Calculated properties

When Sb2Te2Se (alloy, R-3m) is measured, the band gap is 0.42 eV (98 K, FTIR). According to rev-vdW-DF2, Sb₂Te₂Se (space group P2₁/m) (remark: doubtful: the gap is so narrow that the bands may be crossed or inverted) has a computed E_g of 0.12 eV.
In the lab, CuInS2 (I-42d) shows a band gap of 1.5 eV (chalcopyrite). According to B3LYP, chalcopyrite CuInS2 (space group I-42d) (on the r2SCAN structure) has a computed minimum direct band gap of 1.45 eV.
At the r²SCAN+rVV10 level, Rb3Ca2PaS6 (space group C2/m) shows a m_e* (DOS) of 21 mₑ, a N_C (300 K) of 2.5e+21 cm^-3, an energy separation to the next conduction band of 0.17 eV, an effective mass of a hole (m*_h) of 3.5 mₑ, an effective hole mass for density of states calculations of 6.4 mₑ and an effective density of states for holes at room temperature of 4e+20 cm^-3.
According to r²SCAN+U+rVV10, MnTl₂TeO₆ (space group P3̄1c) has a net spin moment of 0.00 μB per atom.
At the r2SCAN level, RhZr₃N (space group Cmcm) shows an enthalpy of formation of -1.20 eV atom⁻¹.
At the PBEsol+DMFT level, a (112̄0)-oriented surface of SnFeLa₂O₆ (space group R3̄) (film 11.6 angstroms in thickness) (remark: not the ground state) shows a highest long-lived on-site d-electron moment in the paramagnetic (PM) phase of 4.690 μB and an instantaneous d-shell moment (maximum over sites) of 4.720 μB.
At the r²SCAN+rVV10 level, Sr₆As₂NS (space group P2₁/c) shows a net spin moment of 0.10 μB per atom.
According to r2SCAN, NbTa₂Zr (space group P4/mmm) has a plasma frequency ω_p of 6.41 eV, a root-mean-square Fermi velocity of 4.68 ×10⁵ m/s, a ρλ of 5.96 ×10⁻¹⁶ Ω m², a plasma frequency along the direction where it is lowest of 5.51 eV, a largest principal plasma frequency of 6.82 eV and a ρλ along the most favorable axis of 5.14 ×10⁻¹⁶ Ω m².
At the r²SCAN with HSE06 band edges level, a CoRu gate electrode on amorphous HfO₂ (remark: a learned potential made the glass; doubtful) shows a p-type Schottky barrier of 3.47 eV.
According to r²SCAN+rVV10, IrSrBa₂ (space group Immm) has a rigidity modulus of 9.4 GPa, a Young modulus of 23.4 GPa, a lateral contraction ratio ν of 0.24, a volumetric mass density of 5.09 g/cm³, an incompressibility K of 13.4 GPa and a universal anisotropy index A^U of 1.5.
At the r²SCAN+U level, orthorhombic CoNdO₃ (space group Pnma) shows a high-frequency dielectric constant of 6.95, an ε_0 − ε_∞ of 12.3, a n of 2.64, a linear birefringence of 0.043, a normal-incidence reflectance below the band gap of 0.203 and an electronic polarisability of 8.56 Å³ per formula unit.
According to r2SCAN, Au₄BaCs₂ (space group Immm) has a net spin moment of 0.00 μB per atom.
At the r2SCAN level, SnZn₂Ni₈ (space group C2/m) shows a plasma frequency ω_p of 4.28 eV, a root-mean-square Fermi velocity of 3.44 ×10⁵ m/s, a ρλ of 11.5 ×10⁻¹⁶ Ω m², a plasma frequency along the direction where it is lowest of 4.12 eV, a largest principal plasma frequency of 4.42 eV and a ρλ along the most favorable axis of 10.7 ×10⁻¹⁶ Ω m².
At the r2SCAN level, Ti₄CuS₈ (space group F4̄3m) shows an optical reflectivity R at 450 nm of 29 %, an optical reflectivity R at 550 nm of 38 %, an optical reflectivity R at 633 nm of 32 % and an optical reflectivity R at 650 nm of 35 %.
At the r2SCAN level, Ga₃CoBa (space group Pm3̄m) shows a mean atoms-in-molecules (AIM) basin volume for Ba of 25.6 Å3, a mean atoms-in-molecules (AIM) basin volume for Co of 15.0 Å3 and a mean atoms-in-molecules (AIM) basin volume for Ga of 20.6 Å3.
According to HSE06, CsSbF₄ (space group C2) has a computed E_g of 5.71 eV.
At the r²SCAN+rVV10 level, C₂₂H₂₄O₄S₂ (space group P1̄) shows a stiffness coefficient c24 of 1.5 GPa, a stiffness coefficient c25 of 0.1 GPa, a stiffness coefficient c26 of -0.3 GPa, a stiffness coefficient c34 of -4.0 GPa, a stiffness coefficient c35 of 5.4 GPa and a stiffness coefficient c36 of 0.9 GPa.
At the r²SCAN+U level, NbFe₂Ba₃O₉ (space group P3̄m1) shows an average on-site force constant of Ba of 126 N/m, an average on-site force constant of Fe of 197 N/m, an average on-site force constant of Nb of 372 N/m and an average on-site force constant of O of 132 N/m.
At the r2SCAN level, CuSn4 (space group I4/mmm) shows a stiffness coefficient c11 of 84.1 GPa, a stiffness coefficient c12 of 55.2 GPa, a stiffness coefficient c13 of 42.4 GPa, a stiffness coefficient c33 of 103 GPa, a stiffness coefficient c44 of 7.0 GPa and a stiffness coefficient c66 of 32.1 GPa.
According to strained cells' stresses (r²SCAN), ZrMgO₃ (space group R3̄) (temperature: 900, bands: hse06, carriers: holes, doping: 19) has a P-wave modulus (AMSET input) of 258 GPa.
According to r2SCAN, GaZr₂Y (space group Cmcm) has a mean atoms-in-molecules (AIM) basin volume for Y of 18.4 Å3, a mean atoms-in-molecules (AIM) basin volume for Zr of 21.5 Å3 and a mean atoms-in-molecules (AIM) basin volume for Ga of 33.2 Å3.
According to r²SCAN with HSE06 band edges, Cl on O's site in Lu(SeO3)F (space group P21/m) (site 2e at 0.08 0.25 0.47) has a no. of unpaired e⁻ (charge +1) of 0.00, a no. of unpaired e⁻ (charge 0) of 1 and a no. of unpaired e⁻ (charge -1) of 0.00.
According to r²SCAN+rVV10, PbTl₄Se₃ (space group P4/ncc) has a valence-band hole effective mass within the ab plane of 0.42 mₑ and a m_h* along c of 0.15 mₑ.
At the rSCAN level, Pt₂Ti₂GeC (space group R3m) shows an enthalpy of formation of -0.22 eV atom⁻¹.
According to HSE06+SOC, electron transport in SrLi₄P₂ (space group R3̄m) has a 900 K Seebeck coefficient when doped to 1e+18 carriers per cubic centimeter of -670 μV K⁻¹, a 900 K Seebeck coefficient when doped to 1e+19 carriers per cubic centimeter of -472 μV K⁻¹, a 900 K Seebeck coefficient when doped to 1e+20 carriers per cubic centimeter of -278 μV K⁻¹ and a 900 K Seebeck coefficient when doped to 1e+21 carriers per cubic centimeter of -113 μV K⁻¹.
According to PBEsol+DMFT, AlNiCaSi₂ (space group I4̄m2) has a highest long-lived on-site d-electron moment in the paramagnetic (PM) phase of 0.035 μB, an instantaneous d-shell moment (maximum over sites) of 0.955 μB and a mass enhancement factor of 1.087.
At the r²SCAN+rVV10 with HSE06 band edges level, a MgAg (110) [Pm3̄m] contact to BaB₂O₄ (112̄0) [R3c] (remark: this method failed a lab check: a barrier's change between two metals on one substrate) shows an n-type Schottky barrier of 1.73 eV and a p-type Schottky barrier of 4.99 eV.
According to r²SCAN+rVV10, Pb₃O₂Br₂ (space group Pnma) has a bulk modulus B of 28 GPa.
According to optPBE-vdW, CsCaSCl (space group R3m) (at the lattice parameters of CaTlSCl) has a lowest zone-center optical phonon frequency (negative if imaginary) of 82.35 cm-1.
According to r2SCAN, Rh₃Ca₂Si (space group R3̄m) has a stiffness coefficient c11 of 224 GPa, a stiffness coefficient c12 of 76.6 GPa, a stiffness coefficient c13 of 86.4 GPa, a stiffness coefficient c33 of 217 GPa, a stiffness coefficient c44 of 40.4 GPa and a stiffness coefficient c14 of 7.3 GPa.
According to r2SCAN, AlZrHf₆ (space group Amm2) has a position of the reflectivity dip of 390 nm and a reflectance at the dip of 44 %.
According to r2SCAN, a vanadium-on-Ti substitution in TiS (space group P6₃/mmc) (site fraction 1/18) has an energy of substitution of 1.19 eV.